First-principles data

[SevenNet-l3i5 (machine-learned potential)] K2MoO2S2 (space group C2/c): lowest optical phonon frequency at Γ (imaginary shown as negative) = 41.01 1/cm
[DFT (r2SCAN)] N2 Nb1 Ta1 (space group P-6, #174): min. plasma freq. over all directions = 2.91 eV, largest principal plasma frequency = 3.10 eV, ρλ figure of merit = 39.0 10⁻¹⁶ Ω m², best-axis ρλ product = 37.4 10⁻¹⁶ Ω m², resistivity times electron mean free path along the axis where the product is largest = 39.9 10⁻¹⁶ Ω m², √⟨v_F²⟩ = 6.66 10⁵ m/s
[HSE06+SOC] interface of Ga0.875In0.125As with In0.3125Al0.0625Ga0.625As grown on In0.125Al0.875As(001): conduction band lineup (In0.3125Al0.0625Ga0.625As measured from Ga0.875In0.125As) = -0.0478 eV, valence band lineup (Ga0.875In0.125As measured from In0.3125Al0.0625Ga0.625As) = -0.0160 eV, calculated E_g(Ga0.875In0.125As) = 1.02 eV, calculated E_g(In0.3125Al0.0625Ga0.625As) = 0.959 eV
[DFT (r2SCAN)] Ir2 Mg1 Ti1 (space group P4/mmm, #123): 3d orbital population per Ti atom (occupied states) = 2.8, Ti 3d-band center vs. E_F (occupied states) = -3.57 eV, 5d orbital population per Ir atom (occupied states) = 8.2, Ir 5d-band center vs. E_F (occupied states) = -3.56 eV
[r2SCAN+U] Fe5 Na1 O8 (space group P-3c1, #165): net magnetization = 0.00 μ_B/atom
[HSE06+SOC] Ag5 O4 P1 Te1 (space group P4/nmm, #129): thermoelectric power of the undoped crystal at 900 K = -71 μV K⁻¹
[hybrid DFT (HSE06)] Mo1 O6 Rb2 Se1 (space group Pnma, #62): calculated smallest direct band-gap energy E_g,dir = 4.52 eV, calculated E_g^SOC = 4.43 eV
[PET-OMat-S (machine-learned potential)] Au1 Bi1 In1 (space group F-43m, #216): lowest optical phonon frequency at Γ (imaginary shown as negative) = 77.72 1/cm
[DFT (r2SCAN)] P1 Rb1 Zn1 (space group P6_3/mmc, #194): heat of formation = -0.55 eV atom⁻¹
[LAK] Al1 Mg1 Ni2 (space group P4/mmm, #123): electronic DOS in a window of about ±0.2 eV centered on the Fermi energy = 0.558 states/eV per atom, mean carrier speed at the Fermi energy = 4.850 10⁵ m/s
[DFT (r2SCAN)] Al1 Ce3 S7 V1 (space group P6_3, #173), temp. 300 K: median mean free path of heat carriers = 32 nm, thermal-conductivity-weighted median phonon group velocity = 2.2 km s⁻¹, median relaxation time of heat-carrying phonons = 13 ps
[DFT (r2SCAN)] Ag2CuRhO4 (space group P2/m): mean atomic spin moment of copper including its induced spin density = 0.78 μ_B, mean atomic spin moment of rhodium including its induced spin density = 0.73 μ_B
[r2SCAN+U] Mg6NiCoO8 (space group P4/mmm): heat of formation = -2.60 eV atom⁻¹
[r2SCAN+rVV10] scandium oxychloride (space group Pmmn, #59), temp. 600 K: cubic anharmonicity of the forces at classical thermal amplitudes as a percentage of the harmonic term = 22, 100 × τ_4ph⁻¹/τ_total⁻¹ for heat-carrying modes = 31, wave-like tunneling share of κ_L in percent = 7
[DFT (PBEsol)] BP (space group P63/mmc): electronic DOS in a window of about ±0.2 eV centered on the Fermi energy = 0.255 states/eV per atom, mean carrier speed at the Fermi energy = 10.52 10⁵ m/s, ΔE relative to the ZB phase = 1114 meV atom⁻¹
[DFT (r2SCAN)] Ba1 Er2 S4 (space group Pnma, #62): V/N = 25.2 Å3/atom [experiment: volume = 24.88 Å³/atom (100 K, diffraction)]
[hybrid DFT (HSE06)] Tl3LaTm2Te6 (space group C2/m) (remark: 4f levels left out): calculated smallest direct band-gap energy E_g,dir = 1.64 eV, calculated E_g^SOC = 0.98 eV, calculated direct band gap with SOC = 1.43 eV
[r2SCAN+rVV10] a-(Y2O3)0.342(SiO2)0.43(ZrO2)0.228 (remark: a learned potential made the glass): mass density (ρ) = 4.453 g cm⁻³, Young's modulus of elasticity = 102.042 GPa, average coordination number of the cations = 5.750, bond length averaged over all bonds = 2.132 Å, energy of formation = -3.549 eV atom⁻¹
[WC] Mo2 Ru4 Si5 Ti1 (space group I4/mmm, #139): electronic DOS in a window of about ±0.4 eV centered on the Fermi energy = 0.515 states/eV per atom
[r2SCAN with HSE06 band edges] alpha-magnesium sulfate, Li substitutional on Mg (remark: further charges may be stable): E_ZPL (electron capture, initial charge 0) = 5.90 eV, E_rel (e⁻ capture at q = 0) = 1.61 eV, ⟨ħω⟩ (e⁻ capture, initial q = 0) = 103 meV, lower-bound estimate of the Huang–Rhys parameter S for electron trapping in charge state 0 = 15.7, classical barrier height E_b for radiationless electron capture at defect charge 0 = 2.85 eV, PL peak position for radiative electron capture by the 0 charge state = 4.29 eV
[hybrid DFT (HSE06)] VMn2As (space group Fm-3m): electronic DOS in a window of about ±0.4 eV centered on the Fermi energy = 0.045 states/eV per atom
[r2SCAN+rVV10] Ba2 S6 Th1 (space group P4_2/nmc, #137): conduction-band density-of-states effective mass = 2.8 m_e, effective density of states for electrons at T = 300 K = 1.2e+20 cm⁻³, CB1–CB2 separation = 0.00 eV, m_h* = 0.98 m_e, m_dh* = 3.5 m_e, N_V (300 K) = 1.7e+20 cm⁻³
[r2SCAN+rVV10] AgGaSe2 (space group Pmn21): 4d orbital population per Ag atom (occupied states) = 9.8, Ag 4d-band center vs. E_F (occupied states) = -3.93 eV, 4s orbital population per Ga atom (occupied states) = 1.1, Ga 4s-band center vs. E_F (occupied states) = -8.31 eV, 4p orbital population per Ga atom (occupied states) = 1.7, 4p orbital population per Se atom (occupied states) = 4.6
[hybrid DFT (HSE06)] Ca1 P1 Pt1 (space group Pmc2_1, #26), neutral Pt vacancy defect (site 1 of 2), 24 atoms per supercell: calculated E_LUMO − E_HOMO = 0.070 eV